DFT results

the Rh₂P–Si (111) interface was studied in r2SCAN with HSE06 band edges (remark: this method failed its lab check), where its electron barrier equals 0.48 eV and its hole barrier equals 0.64 eV.

ZnCrN2 (space group Pna21) (at 300 K) was studied in r²SCAN, where its frequency below which heat is carried in 100 nm grains (50%) equals 92 cm-1 and its frequency below which heat is carried in 100 nm grains (90%) equals 218 cm-1.

Within rev-vdW-DF2, PdNiReSe₆ (space group P312, No. 149) is found to have a volume of 20 Å³/atom.

Within r²SCAN, Fe₂TlS₂ (space group Cmcm, No. 63) is found to have an electrons per atom (filled shells, Tl 6s) of 1.9, a band centre from the valence band top (filled shells, Tl 6s) of -5.92 eV, an electrons per atom (filled shells, Tl 6p) of 1.0, an electrons per atom (filled shells, Fe 3d) of 6.6, a band centre from the valence band top (filled shells, Fe 3d) of -3.09 eV and an electrons per atom (filled shells, S 3p) of 4.8.

Hf (0001) (P6₃/mmc) on top of Sb₂S₃ (100) (Pnma) was studied in r2SCAN+rVV10, where its shortest distance across equals 2.46 Å and its interface dipole equals 0.06 eV.

Within r2SCAN+U, Mg14ZnMnO16 (space group P4/mmm) is found to have a shear modulus of 124 GPa, a Young's modulus of 298 GPa, a Poisson ratio of 0.20, a density of 3.94 g/cm³, a hydrostatic bulk modulus of 167 GPa and a universal anisotropy index of 0.18.

N substituting for O (N_O) in 3R-RhAgO₂ (in the growth environment that most promotes this defect) was studied in r2SCAN with HSE06 band edges (remark: further charges may be stable), where its formation energy with Fermi level at valence band top (charge -1) equals 3.53 eV.

TaCu₂KSe₄ (space group Ama2, No. 40) was studied in r2SCAN+rVV10, where its mean Bader basin volume (K) equals 23.3 Å³, its mean Bader basin volume (Cu) equals 14.5 Å³, its mean Bader basin volume (Ta) equals 15.0 Å³ and its mean Bader basin volume (Se) equals 33.8 Å³.

ZrSiS (space group P4/nmm, No. 129) was studied in r²SCAN, where its plasma energy equals 2.5 eV, its root mean square Fermi speed equals 0.61 ×10⁶ m/s, its coupling weighted logarithmic mean phonon energy equals 30 meV, its coupling weighted root mean square phonon energy equals 33 meV, its lambda times mean square phonon energy equals 120 meV² and its phonon energy below which half of lambda lies equals 33 meV. In the lab, it shows a plasma energy of 3.17 eV (in the basal plane, 295 K, polarised reflectivity).

Within r²SCAN, La6IO12 (space group R-3) is found to have a mean Bader charge (La) of 2.14 e, a mean Bader charge (I) of 2.90 e and a mean Bader charge (O) of -1.31 e.

Within r2SCAN+U, NpPaSr₂O₆ (space group P2₁/c, No. 14) is found to have a net moment of 0.4 μB/atom.

Within r2SCAN with spin–orbit coupling, electrons in Ba2SrBN3 (space group P4/mmm) (remark: The undoped crystal's own electrons and holes change the coefficient by 10 μV/K or more up to 10¹⁸ per cm³ at 900 K, and the second set's often at heavier doping and lower temperature too. Those values hang on the gap, and on giving electrons and holes the same relaxation time. r2SCAN usually makes a gap too narrow) is found to have a highest power factor over relaxation time (with a coefficient of at least 100 microvolt per K, 300 K) of 3.5 ×10¹⁰ W/(m K² s) and a highest power factor over relaxation time (with a coefficient of at least 100 microvolt per K, 600 K) of 10 ×10¹⁰ W/(m K² s).

C4H10F4GeS2 (space group P21/c) (at 4.5 GPa) was studied in rVV10, where its volume equals 9 Å³/atom. As measured, C4H10F4GeS2 (P21/c) at ambient pressure has a volume of 10.28 Å³/atom (120 K, diffraction).

Within r2SCAN+U, AlVO3 (space group P1) is found to have an electron mass (along a) of 1.5 m_e and an electron mass (along b) of 2.9 m_e.

Zr₂NaAsTe₂ (space group R-3m, No. 166) was studied in r2SCAN+rVV10, where its unscreened plasma energy of free electrons equals 3.07 eV, its least unscreened plasma energy over polarisations equals 0.90 eV, its lowest plasmon equals 1.34 eV, its width of clear window above plasmon equals 0.00 eV, its sunlight absorbed by an opaque piece equals 59 % and its daylight through a 10 nm film equals 42 %.

Sn on Zn's site next to a vacancy of O in wurtzite ZnO (space group P63mc) was studied in HSE06 (remark: shallow levels aren't counted), where its lowest stable charge equals 2 e.